DFT-PBE run on Cs3TaS4 (I-43m) finished: V/N = 39.0 A^3/atom; vs measured: Cs3TaS4 (Pnma): volume 35.46 Å³/atom (153 K, diffraction)
DFT-HSE06 run on OsPdAs4 (Fdd2) finished: calculated band gap = 0.60 eV
revPBE run on Hf2Pd (I4/mmm), +1% biaxial strain in the (001) plane finished: V/N = 20.1 A^3/atom; vs measured: unstrained Hf2Pd (I4/mmm): volume 19.48 Å³/atom (diffraction)
DFT-r2SCAN run on V4BeSiSb2 (I4/mcm) finished: ρ_calc = 6.45 g/cm3, E_coh = 4.22 eV per atom, electronic density of states at the Fermi level N(EF) = 0.35 per eV per atom
rVV10 run on Sn5Ge3O8 (Imm2), +2.25% biaxial strain in the (001) plane, other dimensions held finished: electron band mass = 0.33 m0
DFT-r2SCAN run on TaWN (P4/nmm) finished: B0 = 340 GPa
DFT-PBEsol run on AgTi (I41/amd) finished: intraband plasma frequency ωp (E ∥ c) = 4.119 eV, directionally averaged resistivity–mean free path product = 11.64 10⁻¹⁶ Ω m², ab-plane ρ × λ = 13.36 10⁻¹⁶ Ω m², ρλ along the c-axis = 9.257 10⁻¹⁶ Ω m²
r2SCAN+rVV10 run on Li2Hg3S4 (Cm) finished: V/N = 21.6 A^3/atom
PBE+D3 run on B1 sodium fluoride finished: calculated band gap = 6.21 eV; vs measured: band gap 11.6 eV (NaCl structure)
r2SCAN+U run on Li8V9O12(AsO4)7 (Pm) finished: ρ_calc = 3.82 g/cm3, ΔE vs. competing phases = 0 meV/atom
spin-polarised G0W0@HSE06 (with PBE+U's spin-orbit coupling added) run on rutile nickel fluoride (P42/mnm), start: HSE06 finished: G0W0(HSE06) quasiparticle gap including SOC = 8.06 eV, exchange splitting of the conduction band minimum from G0W0 on top of HSE06 including spin-orbit coupling = 0.00 eV, energy of the lowest unoccupied d state above the CBM (G0W0 on HSE06, with SOC) = 0.58 eV
DFT-PBEsol run on TiSi2O6 (C222) (remark: doubtful) finished: electron band mass = 3.21 m0
r2SCAN+rVV10 run on NiSeS (P213) finished: E_f = -0.39 eV per atom
vdW-DF-cx run on rutile magnesium fluoride finished: calculated band gap = 7.27 eV; vs measured: band gap 12.2 eV
DFT-r2SCAN run on lithium chloride (LiCl) (P42/mnm) finished: inverse absorption coefficient α⁻¹ at 30.4 nm from time-dependent density functional theory = 500.9 nm, inverse absorption coefficient α⁻¹ at 58.4 nm from time-dependent density functional theory = 16.3 nm, TD-DFT reflectivity R at λ = 30.4 nm = 0.16 %, TD-DFT reflectivity R at λ = 58.4 nm = 5.4 %, 1/e absorption depth at 30.4 nm normalised to that at 58.4 nm = 30.7
DFT-r2SCAN run on HoAu3 (Pmmn) finished: V/N = 19.6 A^3/atom
r2SCAN+U run on Ba4Cu3CrO8 (P42/mmc) finished: ρ_calc = 6.25 g/cm3, ΔE vs. competing phases = 61 meV/atom
G0W0@r2SCAN run on LiBe3GaS5 (P1), start: r²SCAN finished: min. Eg^dir (G0W0, r2SCAN start) = 5.42 eV, lowest direct bandgap relative to the fundamental bandgap (one-shot GW from r2SCAN) = 0.50 eV
G0W0 with spin-orbit coupling run on La4O4Se3 (Amm2) finished: calculated band gap = 2.54 eV; vs measured: band gap 1.89 eV (diffuse reflectance)
DFT-HSE06 run on ordered In0.5Al0.5S (I-42d) finished: V/N = 25.1 A^3/atom
r2SCAN, of the electrons alone, at long wavelengths run on Sc8O11 (P-1) finished: n = 2.377, birefringence δ = 0.125
DFT-HSE06 run on TlCuAu2S2 (Cmce) finished: calculated band gap = 2.22 eV
DFT-PBEsol run on CaMg2Bi2 (P-3m1) finished: B0 = 38 GPa; vs measured: bulk modulus 37 GPa (synchrotron XRD in a diamond anvil cell)
DFT-PBE run on AlB2-type TaB2 (P6/mmm), at 6 GPa finished: V/N = 9.1 A^3/atom; vs measured: TaB2 (P6/mmm) at ambient pressure: volume 8.98 Å³/atom (diffraction)